{"compound": "monoclinic Li2SnGeO4", "space_group": "Cm", "method": "SevenNet-0 (machine-learned potential)", "remark": "without LO-TO splitting", "ω_max(Γ) [1/cm]": 656}
{"compound": "ilmenite-type TiSnO3", "space_group": "R-3", "measured": "highest zone-centre phonon = 706 cm⁻¹ (powder, 300 K, Raman)", "method": "r²SCAN+rVV10", "remark": "without LO-TO splitting", "ω_max(Γ) [1/cm]": 708}
{"compound": "orthorhombic SrMgZnAl2", "space_group": "Imm2", "method": "PBEsol", "remark": "without LO-TO splitting", "ω_max(Γ) [1/cm]": 296}
{"compound": "MgMo2O2(PO4)2", "space_group": "P1", "method": "r²SCAN+U", "remark": "without LO-TO splitting", "ω_max(Γ) [1/cm]": 1125}
{"compound": "SrRhZnAl2", "space_group": "I4mm", "method": "HSEsol", "remark": "without LO-TO splitting", "ω_max(Γ) [1/cm]": 314}
{"compound": "tetragonal V2Sn", "space_group": "I4/mmm", "system": "-1% biaxial strain in the (100) plane", "method": "r2SCAN", "remark": "without LO-TO splitting", "ω_max(Γ) [1/cm]": 268}
{"compound": "orthorhombic ScIn2AlN4", "space_group": "Cmmm", "method": "r2SCAN", "remark": "without LO-TO splitting", "ω_max(Γ) [1/cm]": 668}
{"compound": "trigonal Li2CaO2", "space_group": "P-3m1", "method": "PBEsol", "remark": "without LO-TO splitting", "ω_max(Γ) [1/cm]": 551}
{"compound": "rhombohedral Y3InS6", "space_group": "R3", "method": "r2SCAN", "remark": "without LO-TO splitting", "ω_max(Γ) [1/cm]": 328}
{"compound": "hexagonal V4B2SnGe", "space_group": "P-6m2", "method": "PET-MAD-S 1.6 (machine-learned potential)", "remark": "without LO-TO splitting", "ω_max(Γ) [1/cm]": 643}
{"compound": "tetragonal Sr2PdAg", "space_group": "P4/mmm", "method": "MACE-MPA-0 (machine-learned potential)", "remark": "without LO-TO splitting", "ω_max(Γ) [1/cm]": 120}
{"compound": "rhombohedral Ga2Al5As2Sb5", "space_group": "R3m", "method": "PET-OMat-S (machine-learned potential)", "remark": "without LO-TO splitting", "ω_max(Γ) [1/cm]": 348}
{"compound": "rhombohedral KHBr2", "space_group": "R-3m", "method": "PBEsol", "remark": "doubtful: two programs disagree under PBEsol; without LO-TO splitting", "ω_max(Γ) [1/cm]": 975}
{"compound": "In3GaAs3Sb", "space_group": "R3m", "method": "HSE06", "remark": "without LO-TO splitting", "ω_max(Γ) [1/cm]": 253}
{"compound": "monoclinic Rb4HClBr2", "space_group": "P2/m", "method": "r2SCAN", "remark": "without LO-TO splitting", "ω_max(Γ) [1/cm]": 462}
{"compound": "orthorhombic Ti5W3", "space_group": "Cmmm", "method": "PBEsol", "remark": "without LO-TO splitting", "ω_max(Γ) [1/cm]": 279}